Computed values

We ran HSE06@PBE on hieratite (K2SiF6) (under an applied pressure of 9 GPa) and found that its calculated smallest direct gap is 11.11 eV. Measurements on K2SiF6 (Fm-3m) at ambient pressure find an optical gap of 9.6 eV (powder, 7.3 K, exciton peak in synchrotron VUV luminescence excitation spectrum).
When SnSiO4 (space group Cmmm) (with the lattice vectors of GeSiO4) is calculated with DFT (PBEsol), the static permittivity is 10.3.
We ran DFT (PBEsol) on Pt2CuIn (space group P4/mmm) (with the lattice vectors of Pt2CuAl) and found that its lowest optical phonon at the zone centre (negative if imaginary) is 117.5 cm⁻¹.
When CaZnN (space group P4/nmm) is calculated with DFT (r2SCAN), the energy of formation is -0.60 eV per atom.
We ran VASP (PBEsol with hybrid band edges) on CuInSe2 with 10^18 magnesium dopant atoms per cubic centimetre, synthesized at 950 °C with the anion share set to 0.8 and the copper share to 1 and found that its log10 of the holes per cm³ is 18.14 and its log10 of the compensating charge per cm³ is 19.86.
When NaMnS2 (space group I-42d) is calculated with hybrid DFT (HSE06), the calculated band gap is 0.99 eV.
We ran DFT (r2SCAN) on Cs2AgO (space group C2/m) and found that its density is 4.77 g/cm³, its energy above competing phases is 109 meV/atom and its cohesive energy is 2.50 eV/atom.
We ran hybrid DFT (HSE06) on CuCoSe2Br4 (space group C2) and found that its calculated band gap is 1.22 eV.
We ran hybrid DFT (HSE06) on HfRe2O9 (space group P-4m2) and found that its calculated least direct gap is 3.87 eV.
We ran r²SCAN, from the optical spectrum on LiMgPt2Sb2 (space group R3m) and found that its plasma energy of the free electrons is 6.63 eV.
We ran r²SCAN+rVV10 on BaGe6 (space group Cmcm) and found that its spin polarisation of the current, negative for the minority spin is 0.0 %, its root-mean-square Fermi velocity is 7.22 10⁵ m/s, its lowest plasma frequency of any direction is 1.66 eV, its resistivity times mean free path is 20.8 10⁻¹⁶ Ω m², its resistivity times mean free path, along the best axis is 8.4 10⁻¹⁶ Ω m² and its resistivity times mean free path, along the worst axis is 88.9 10⁻¹⁶ Ω m².
When Na2BeGeO4 (space group Pc) (NM calculation) is calculated with DFT (r2SCAN), the density is 3.52 g/cm³ and the cohesive energy is 4.85 eV/atom.
When BeZnSeTe (space group P3m1) is calculated with mBJ, the mean electron mass is 0.23 electron masses.
When AlNbC (space group R3m) is calculated with DFT (PBEsol), the calculated band gap is 0.00 eV.
When Sr2CrVO6 (space group Fm-3m) (double counting: following, kelvin: 600) is calculated with PBEsol+DMFT at 600 K, paramagnetic, the gap of the paramagnet by DMFT is 1.7 eV, the paramagnet's largest lasting local moment along one axis by DMFT is 2.8 μB and the largest instantaneous local moment along one axis by DMFT is 3.01 μB.
When GaSb, doped with 10^20.53 cm⁻³ Zn, grown at 700 °C with anion share 0.5 is calculated with VASP (PBEsol with hybrid band edges), the log10 of the holes per cm³ is 20.52 and the acceptor level is 0.0107 eV.
When antifluorite Li2Se (space group Fm-3m) is calculated with hybrid DFT (HSE06), the calculated band gap is 3.84 eV.
When NaAgSe (space group F-43m) is calculated with DFT (r2SCAN), the density is 5.07 g/cm³, the energy above competing phases is 58 meV/atom and the cohesive energy is 2.85 eV/atom.
When TiTaTc (space group P3m1) is calculated with DFT (r2SCAN), the density is 11.22 g/cm³, the energy above competing phases is 109 meV/atom, the cohesive energy is 6.62 eV/atom and the states at Fermi level is 0.91 per eV per atom.
When GeSiC2 (space group P-4m2) (-1% uniaxial deformation along [001]) is calculated with GFN1-xTB (tight binding), the mean electron mass is 0.38 electron masses.
We ran DFT (r2SCAN) on Sc3PdO (space group Pm-3m) (remark: the magnetic order is undecided) and found that its net moment is 0.27 μB per atom.
We ran r²SCAN+rVV10 on the (11-21) facet of 1T'''-MoS2 (remark: may be polar) and found that its surface energy is 0.63 J/m².
When a sheet of InGaS2 (space group R3m) (3 monolayers) is calculated with PBE+D3(BJ), the cleavage energy is 0.31 J/m².
We ran GW (G0W0 from PBEsol) on ZnTe (space group F-43m) (+1% biaxial strain in the (001) plane) and found that its calculated smallest direct gap is 2.129 eV. In the lab, unstrained ZnTe (cubic, F-43m) shows a band gap of 2.26 eV (300 K).